Computed values

monolayer PtSe2 on NiAl(110) | r2SCAN+rVV10 with HSE06 band edges (remark: this method failed a lab check: a barrier's change between two contacts, against spectra) | n-type barrier height 1.03 eV | p-type barrier height 0.716 eV
monoclinic Ir₂Rh₄Ti₇B₈ (Pm, monoclinic) | r2SCAN meta-GGA | Ti-3d N(EF) per eV per Ti atom 0.59 | Rh-4d N(EF) per eV per Rh atom 0.43 | Ir-5d N(EF) per eV per Ir atom 0.42 | B-2p N(EF) per eV per B atom 0.078
CoSn-type PbRh | PET-OMat (a learned potential that was trained on PBE), at its own relaxed structure and not DFT's | average volume per atom 21.6 A^3/atom; vs experiment: volume 20.61 Å³/atom (diffraction)
tetragonal NiTiGe₂ (P4/nmm, tetragonal) | r2SCAN meta-GGA | zz component of the Ti electric-field-gradient tensor in its principal axis system -1.04 ×10²¹ V/m² | ηQ(Ti) 0.00 | magnitude of CQ(Ti) 6.23 MHz | position of the highest-frequency peak in the titanium NQR spectrum 1.33 MHz | zz component of the Ni electric-field-gradient tensor in its principal axis system -0.28 ×10²¹ V/m² | ηQ(Ni) 0.00
cubic BiSnAu (F-43m, cubic), neutral Au_{Sn} center, calculated in a cell of 24 atoms | GGA-PBEsol | average DOS within approximately ±0.4 eV of the Fermi level 0.464 states/eV per atom
K3MnZr2Te6 (C2/m) | r2SCAN+rVV10 shifted to the HSE06 gap | index of refraction for b-polarized light (589 nm) 2.27 | refractive index at 589 nm at 30° to the c axis 2.90 | principal refractive index at 589 nm (12° from a) 3.38
monoclinic ReNa₂F₇ (C2/c, monoclinic) | r2SCAN shifted to the HSE06 gap | refractive index n (λ → ∞) 1.53 | ε_inf 2.34 | refractive index at a wavelength of 589 nm 1.54 | long-wavelength birefringence 0.022 | optical birefringence at 589 nm 0.022 | Vd 48
PdAu3 (P63/mmc) | r2SCAN meta-GGA | formation enthalpy -0.08 eV atom⁻¹; vs experiment: PdAu3 (alloy, Fm-3m): formation enthalpy -32 kJ/mol (298 K, direct reaction calorimetry)
cubic Ba₂LiIO₆ (Fm-3m, cubic) | r2SCAN+SOC | depth of the split-off band below the valence-band maximum 0.018 eV | magnitude of the valence-band spin splitting 0.00 meV | valence-band spin-splitting coefficient α 0.00 eV Å | conduction-band spin splitting 0.00 meV | k-linear conduction-band spin-splitting coefficient 0.00 eV Å
orthorhombic MnSiN₂ (Pna2₁, orthorhombic) | r2SCAN meta-GGA | c-axis electron effective mass 2.8 mₑ | conduction-band effective mass along b 3.5 mₑ | electron mass parallel to the a-axis 4.1 mₑ
Y6Ge3TeSe2 (C2/m) | r2SCAN+rVV10 | 4d orbital population per Y atom (occupied states) 2.0 | 4s orbital population per Ge atom (occupied states) 1.4 | Ge 4s-band center vs. EF (occupied states) -7.80 eV | 4p orbital population per Ge atom (occupied states) 3.3 | Ge 4p-band center vs. EF (occupied states) -1.35 eV | 5s orbital population per Te atom (occupied states) 1.6
interface of Ca₀.₅Pb₀.₅SnO₃ with CaHf₀.₇₅Sn₀.₂₅O₃, pseudomorphic on CaHf₀.₇₅Sn₀.₂₅O₃(001) | a dielectric-dependent hybrid+SOC | valence-band edge of the first layer above that of the second layer 1.231 eV | theoretical energy gap of the first layer 3.401 eV | theoretical energy gap of the second layer 6.655 eV